BaVS3 (hexagonal, P63/mmc, Z = 2, 300 K, synchrotron powder XRD) by measurement -> unit cell volume 219.1 Å³
NaMgF3 (Pnma, 20 atoms per cell, 293 K, diffraction) by measurement -> unit cell volume 223.5 Å³
Mn4Si7 (Nowotny chimney ladder, tetragonal, P-4c2, 44 atoms per cell) by measurement -> unit cell volume 532 Å³
C16H10Cu3N7S3 (P1, Z = 1, 293 K, diffraction) by measurement -> unit cell volume 502.5 Å³